DFT results

C18H17FN2O (P-1); r2SCAN+rVV10 shifted to the HSE06 gap; refractive index n (λ → ∞) 1.79; electronic part of the relative permittivity (εel) 3.21; optical constant n at 589 nm 1.86; long-wavelength birefringence 0.294; birefringence at 589 nm 0.361; constringence 15
hexagonal B₃Ba₃F₅O₉Sr₄ (P6₃mc); r2SCAN shifted to the HSE06 gap; real part of the refractive index at 589 nm with the electric field perpendicular to c 1.68; refractive index for 589 nm light polarised parallel to the c-axis 1.70
monoclinic B₂S₆Sr₃ (C2/c); an estimate of Ce³⁺'s light (PBEsol ΔSCF and a learned potential's force constants, scaled to measurement); estimated Ce³⁺ 5d–4f photoluminescence (PL) energy 2.44 eV
tetragonal strontium tungstate (SrWO₄) (I4₁/amd); r2SCAN+U, scaled to measurement; Mn²⁺ emission energy (r2SCAN+U) 2.27 eV